Calculated properties

Crystal & Symmetry & Case & experimental value & Theory & Cell volume per atom [Å³/atom] \\
\hline
cesium molybdenum sulfide Cs$_2$MoS$_4$ & No. 62 & - & volume 33.24 Å³/atom (diffraction) & r2SCAN+rVV10 & 32.7 \\
Cd$_5$S$_2$Se$_3$ & No. 160 & +1% (0001) biaxial strain & - & Stillinger-Weber (force field) & 26.9 \\
InGa$_3$PAs$_3$ & No. 160 & +2% [1$\bar{1}$00] uniaxial strain & - & r2SCAN & 23.8 \\
3R-TaS$_2$ & - & - & TaS2 (Fmm2): volume 35.06 Å³/atom (diffraction) & optB86b-vdW & 19.4 \\
Tb3CoNi & C2/m & - & - & r2SCAN & 22.4 \\
α-Pt$_2$Si & - & - & volume 15.49 Å³/atom (diffraction) & HISS & 15.1 \\
gold bismuth arsenide AuBiAs & No. 156 & - & - & r2SCAN & 23.6 \\
Y$_8$Ge$_3$SbTe$_4$ & No. 166 & - & - & r2SCAN+rVV10 & 27.9 \\
RhB & I4/mmm & - & - & HISS+SOC & 11.5 \\
ErNi₉In₂ & P4/mbm, no. 127 & - & - & r2SCAN & 13.3 \\
Mg$_4$SiGeO$_8$ & No. 156 & - & - & r2SCAN & 10.7 \\
niobium vanadium sulfide NbVS$_2$ & No. 62 & - & - & r2SCAN & 15.8 \\
fcc Hg & - & - & Hg (P21/c): volume 45.13 Å³/atom (diffraction) & r2SCAN & 27.5 \\
Y10PN & P2/m & - & - & r2SCAN+SOC & 29.3 \\
V-Mo-Al-Zn compound V$_6$Mo$_3$Al$_2$Zn & No. 71 & - & - & HSE03 & 13.9 \\
KGeTe$_3$ & No. 2 & - & - & r2SCAN+rVV10 & 35.5 \\